Task: estimate the MACE-MPA-0+D3(BJ) (machine-learned potential) result for CaPbCdO$_2$Cl$_2$ (Cm).
Answer: incompressibility 45 GPa

Task: estimate the PBEsol result for Pd2PtAl (P4/mmm).
Answer: incompressibility 209 GPa

Q: What does r2SCAN give for LaPdSiN (P4/nmm)?
A: The incompressibility is 140 GPa.

Q: What does HSE06 give for NbNiPt (C2/c)?
A: The incompressibility is 240 GPa.

Task: estimate the r2SCAN result for Nb15MoO40F (C2).
Answer: incompressibility 169 GPa

Task: estimate the r2SCAN result for Nd2Ti2O7 (P21).
Answer: incompressibility 160 GPa

Q: What does r²SCAN+rVV10 give for AgBi$_2$O$_3$F (P2$_1$/m)?
A: The incompressibility is 62 GPa.

Q: What does r²SCAN+U give for fluorite-type cobalt(II) fluoride?
A: The incompressibility is 139 GPa.
As measured, CoF2 (P42/mnm) has a bulk modulus of 104 GPa (at room temperature, by x-ray diffraction under pressure).